zircon-type scandium phosphate (space group No. 141), -1.5% uniaxial strain along [110]
functional: DFT-HSE06
calculated band gap: 6.8 eV
expt.: unstrained ScPO4 (I41/amd): optical gap 7.0 eV (single crystal, excitonic)

MgZnSe2 (space group R-3m)
functional: HSEsol
calculated band gap: 1.2 eV

LuAuO$_2$ (space group No. 166)
functional: DFT-HSE06
calculated band gap: 3.5 eV

ClO$_3$F (space group No. 160)
functional: DFT-HSE06
calculated band gap: 6.8 eV

Na$_4$SrP$_2$ (space group No. 166)
functional: G0W0 with spin-orbit coupling
calculated band gap: 2.0 eV

Nb$_2$CP MAX phase, (11-20) face, 8.2 Å film
functional: rev-vdW-DF2
calculated band gap: 0.0 eV

LiZnPS4 (space group I-4), at 1 GPa
functional: HSE06@PBE
calculated band gap: 3.8 eV
expt.: LiZnPS4 (I-4) at ambient pressure: band gap 3.38 eV (powder, optical gap)

CuAu-I Ga$_{0.5}$Al$_{0.5}$As, -3.6% uniaxial strain along [001], other dimensions held
functional: HSE06@PBE
calculated band gap: 1.8 eV

InGa$_2$As$_3$ (space group No. 119)
functional: DFT-PBEsol
calculated band gap: 0.0 eV

AgBi$_2$FeS$_5$ (space group No. 10)
functional: DFT-r2SCAN
calculated band gap: 0.8 eV

wurtzite aluminum phosphide, (10-10) face, 13.4 Å film
functional: DFT-HSE06
calculated band gap: 2.5 eV
expt.: bulk AlP (phase not stated): band gap 2.45 eV (approximate)

ordered In$_{0.5}$Sc$_{0.5}$N (space group No. 160)
functional: DFT (LDA)
calculated band gap: 1.4 eV